Calculated properties

formula & symmetry & system & observed & method & remark & result \\
\hline
Co6AlGe & P4/mmm & - & - & r2SCAN & - & number of electrons in occupied 4p states per Ge atom 3.2; normalized first moment of the occupied Ge 4p projected density of states about E$_{F}$ -4.99 eV \\
a-Si$_{0.35}$Al$_{0.23}$Sc$_{0.23}$Y$_{0.19}$O$_{1.505}$N$_{0.113}$ & - & - & - & a learned potential & - & specific mass 3.437 g/cc; number of atoms per unit volume 78.607 atoms/nm³; mean cation coordination number 5.007 \\
monoclinic Ag$_{2}$NpO$_{4}$ & C2/m, No. 12 & - & - & r2SCAN shifted to the HSE06 gap & - & c-axis refractive index at 589 nm 2.42; refractive index at 589 nm normal to the bc plane 2.70; index of refraction along b at a wavelength of 589 nm 2.76 \\
La2Mo2O7 & Pnnm & - & - & r2SCAN+U & has imaginary modes & wavenumber of the most imaginary phonon mode -37 1/cm; frequency of the highest phonon mode 866 1/cm; highest LO phonon frequency at Γ 791 1/cm \\
La4ZnGe3 & Pmm2 & - & - & r2SCAN & - & ħω_p 2.06 eV; rms Fermi velocity ⟨v_F²⟩^(1/2) 3.08 ×10⁵ m/s; figure of merit ρ$_{0λ}$ 38.8 ×10⁻¹⁶ Ω m²; lowest free-carrier plasma energy 1.23 eV; plasma frequency along the direction where it is highest 3.02 eV; electrical resistivity times electron mean free path (ρ·λ) for transport along the best axis 18.8 ×10⁻¹⁶ Ω m² \\
triclinic C$_{10}$H$_{13}$CuN$_{3}$O$_{6}$ & P-1, No. 2 & - & - & r2SCAN+rVV10 & - & electron density-of-states effective mass 18 m_0; effective conduction band density of states (300 K) 1.9e+21 cm⁻³; energy offset of the next same-spin conduction band 0.78 eV; density-of-states mass m$_{d}$* for holes 12 m_0; effective density of states in the valence band at room temperature 1e+21 cm⁻³; energy separation to the next valence band of the same spin 0.09 eV \\
monoclinic ZrTiN & C2/m, No. 12 & - & - & r2SCAN & - & magnitude of the Ti quadrupole coupling constant 3.05 MHz; highest ν$_{NQR}$(Ti) 0.585 MHz; N-site V$_{zz}$ -0.36 ×10²¹ V/m²; η$_{Q}$(N) 0.27; magnitude of the N quadrupole coupling constant 0.178 MHz; highest ν$_{NQR}$(N) 0.145 MHz \\
monoclinic ordered In$_{0.5}$Ga$_{0.5}$N & P2/m, No. 10 & - & - & r2SCAN & - & frequency of the lowest Γ-point optical mode (negative values denote imaginary frequencies) -221.8 1/cm \\
trigonal ScRh$_{3}$Ga$_{2}$ & P-3m1, No. 164 & (11-20) slab, terminated by ScRh$_{3}$Ga$_{2}$ over ScRh$_{3}$Ga$_{2}$ & - & r2SCAN & - & mean tensile surface stress (τ$_{11}$ + τ$_{22}$)/2 3.7 N/m \\
rhombohedral TlPb$_{4}$Sb$_{3}$O$_{13}$ & R3m, No. 160 & - & - & r2SCAN & - & electron band mass 0.33 m_0 \\
tetragonal Mo$_{2}$PdCu & P4/nmm, No. 129 & - & - & PET-MAD, harmonic, on a structure that the potential relaxed and DFT didn't & - & frequency of the softest zone-centre optic mode with a machine-learning interatomic potential (negative when imaginary) 8 1/cm; highest zone-centre mode wavenumber from an ML force field neglecting LO/TO splitting 229 1/cm; lowest vibrational wavenumber among modes that double the unit cell (machine-learned force field, negative when imaginary) -52 1/cm; MLIP minimum phonon frequency ω$_{min}$ (negative if imaginary, otherwise 0) -52 1/cm; MLIP maximum phonon frequency 243 1/cm \\
C15 Laves phase BaPd2 & Fd-3m & - & - & HSE06 + SOC & - & n$_{i}$(300 K) 4.2e+20 cm⁻³; n$_{i}$(600 K) 4.8e+20 cm⁻³; n$_{i}$(900 K) 5.6e+20 cm⁻³ \\
rhombohedral CaLaPTe & R3m, No. 160 & $\mathrm{La_{Ca}}^{0}$, 28 atoms per supercell, pure elements as reference & - & LDA & doubtful & defect formation energy -0.45 eV \\
PdSn & Pnma & -1.6% uniaxial strain along [010] & unstrained PdSn (Pnma): volume 18.74 Å³/atom (diffraction) & PET-MAD-S 1.6 (machine-learned potential) & - & volume per atom 19.5 Å³ per atom \\
Ba(AsF6)2 & P1 & - & - & r2SCAN+rVV10 & - & Ba-site V$_{zz}$ 2.46 ×10²¹ V/m²; η$_{Q}$(Ba) 0.70; magnitude of the Ba quadrupole coupling constant 14.1 MHz; highest ν$_{NQR}$(Ba) 7.59 MHz \\
orthorhombic diniobium carbide & Pnma, No. 62 & - & Nb2C (β, hexagonal): formation enthalpy -195.1 kJ/mol (298 K) & vdW-DF3-opt2 & - & enthalpy of formation -0.55 eV/atom \\
RbCuInF6 & Imma & - & - & r2SCAN & - & energy separation to the next valence band of the same spin 0.65 eV \\
tetragonal Sc$_{4}$Ge$_{2}$Sb & I-42d, No. 122 & - & - & r2SCAN & - & bulk modulus B$_{0}$ 82 GPa \\
monoclinic Na$_{2}$LiTl$_{3}$I$_{6}$ & C2/m, No. 12 & - & - & r2SCAN+rVV10 & - & first-neighbor distance r(Li–I) 3.05 Å; first-neighbor distance r(Na–I) 3.19 Å; first-neighbor distance r(Tl–I) 3.45 Å \\
orthorhombic Ti$_{3}$CuGa$_{2}$ & Cmmm, No. 65 & - & - & r2SCAN & - & normalized volume derivative of the magnetic moment, (V/M)(dM/dV) 0.86; bulk modulus under hydrostatic loading 126 GPa \\
monoclinic SrZn$_{2}$F$_{6}$ & C2/m, No. 12 & - & - & SevenNet-0 (machine-learned potential) & - & bulk modulus B$_{0}$ 58 GPa \\
C10H20Br2GeS4 & P2/c & - & - & r2SCAN+rVV10 & - & B/G 3.08; longitudinal sound velocity 2.88 km s⁻¹; transverse wave speed c$_{T}$ 1.37 km s⁻¹; average acoustic velocity 1.54 km s⁻¹; Debye temperature θ$_{D}$ 205 K; κ$_{min}$ 0.62 W/(m K) \\
orthorhombic La$_{3}$InSe$_{6}$ & Cmc2$_{1}$, No. 36 & - & - & r2SCAN+rVV10 & - & In-site V$_{zz}$ -5.08 ×10²¹ V/m²; η$_{Q}$(In) 0.66; magnitude of the In quadrupole coupling constant 94.9 MHz; highest ν$_{NQR}$(In) 15.2 MHz \\
cubic CdSc$_{2}$Se$_{4}$ & Fd-3m, No. 227 & - & - & r2SCAN+rVV10 & - & mean phonon frequency ⟨ω⟩ for Cd atoms 102 1/cm; mean phonon frequency ⟨ω⟩ for Sc atoms 198 1/cm; mean phonon frequency ⟨ω⟩ for Se atoms 143 1/cm \\